Computed values

[HSE06 hybrid DFT] Mg5ZnS2Te4 (P3m1), -1.2% biaxial strain in the (0001) plane: computed minimum direct energy gap = 2.441 eV, E(ε) − E(0) = 2.175 meV per atom, average in-plane stress (tensile positive) = -1.013 GPa
[DFT-LDA] H6Mg2Ru (Fm-3m, no. 225), under 12 GPa pressure: computed minimum direct energy gap = 3.115 eV
[PBE0] As2CsHg2Rb (P-3m1, no. 164) (remark: doubtful: the k-mesh, or the interpolation on it, may be too coarse): computed minimum direct energy gap = 0.451 eV
[HSE06 hybrid DFT] ordered AlAs0.8Sb0.2 (I-4, no. 82), under uniaxial strain of +2.25% in the [001] direction: computed minimum direct energy gap = 2.279 eV, hole conductivity effective mass (directional harmonic mean) = 0.251 m₀, E(ε) − E(0) = 2.945 meV per atom, uniaxial tensile stress (negative in compression) = 1.802 GPa
[HISS+SOC] AgS4ScSn (Imma, no. 74): computed minimum direct energy gap = 1.322 eV
[WC] ZnGeP2 (zinc germanium phosphide) (P-4m2, no. 115) (remark: doubtful: the gap is so narrow that the bands may be crossed or inverted): computed minimum direct energy gap = 0.254 eV; vs lab value: ZnGeP2 (I-42d): smallest direct gap 2.34 eV (300 K, reflectance spectra)
[HSE06 hybrid DFT] HfSi5C6 (R3): computed minimum direct energy gap = 2.999 eV
[DFT (PBEsol)] H2HfSe (Pmn2_1, no. 31), under uniaxial strain of -1% in the [100] direction: computed minimum direct energy gap = 0.430 eV
[LMBJ] MgIn2S4 (magnesium indium sulfide) (P-42m, no. 111): computed minimum direct energy gap = 2.970 eV
[TASK] BrNaO6Ra2 (Fm-3m, no. 225): computed minimum direct energy gap = 2.298 eV
[mTASK] C5H8NO3PTe (P2_1/c, no. 14): computed minimum direct energy gap = 2.417 eV
[HISS+SOC] Cs2F4Sr (I4/mmm, no. 139): computed minimum direct energy gap = 8.671 eV
[r²SCAN+SOC] PbCd2Hg2Se5 (I-4m2): computed minimum direct energy gap = 0.492 eV
[rev-vdW-DF2] CuAgAl2C2O2Cl8 (P1), +1.5% uniaxial strain along [010]: computed minimum direct energy gap = 3.592 eV
[HSE06 hybrid DFT] ordered In0.75Ga0.25N (Pm, no. 6): computed minimum direct energy gap = 1.065 eV
[B3LYP] Hg2PbS2Se (C2, no. 5): computed minimum direct energy gap = 2.620 eV
[HSE06 hybrid DFT] 8H-silicon carbide, under uniaxial strain of -1.5% in the [0001] direction: computed minimum direct energy gap = 3.880 eV; vs lab value: unstrained SiC (cubic, F-43m): smallest direct gap 6.0 eV (300 K)
[HISS] B2O6SnTi (R-3, no. 148), -1.6% equibiaxial strain in (11-20): computed minimum direct energy gap = 3.500 eV
[DFT-LDA] NaTlBr2Cl2 (Cm): computed minimum direct energy gap = 1.618 eV
[HSE06 hybrid DFT] CsPbBr3 (Cmcm): computed minimum direct energy gap = 3.686 eV
[DFT (PBEsol)] LaLuO6Y2 (P3m1, no. 156), -1% equibiaxial strain in (0001): computed minimum direct energy gap = 4.111 eV
[DD-PBE0] AsOYZn (P4/nmm, no. 129): computed minimum direct energy gap = 1.788 eV; vs lab value: band gap 1.9 eV (optical)